DFT results

## Si2CGe in R3m
GGA-PBE results
volume per atom: 15.4 Å^3/atom

## B1 hafnium mononitride, -1.2% biaxial strain in the (110) plane
GGA-PBEsol results
density of states within about 0.2 eV of the Fermi energy: 0.296 states/eV per atom
average Fermi velocity: 11.03 10⁵ m/s
free-carrier plasma energy averaged over all directions: 9.393 eV
(ρλ)_avg over directions: 6.419 10⁻¹⁶ Ω m²
strain energy: 5.482 meV atom⁻¹
mean in-plane stress (negative in compression): -6.649 GPa
measured: HfN (Fm-3m): plasma energy = 8.01 eV (film, 295 K, Drude-Lorentz fit to published optical spectra)

## ordered W0.75Mo0.25S2 in Cm, two-dimensional crystal, 2 layers
MACE-MPA-0+D3(BJ) (machine-learned potential) results
cleavage energy: 0.49 J m⁻²

## NdLi8C in I4/mmm
r2SCAN+rVV10 results
calculated density: 1.67 g/cm^3
energy relative to the most stable decomposition products: 121 meV atom⁻¹
D(EF): 0.55 per eV per atom

## boron antimonide (BSb) in F-43m
GGA-PBEsol results
bulk modulus B0: 106 GPa

## IrRh3Mn3Sb in R3m
r2SCAN+rVV10 results
total magnetic moment per atom: 1.75 μ_B/atom

## thorium monosilicide (ThSi) in Cmcm
r²SCAN results
total magnetic moment per atom: 0.00 μ_B/atom

## Li3VO4 in P-43n
r²SCAN results
calculated density: 2.76 g/cm^3
atomisation energy per atom: 5.02 eV per atom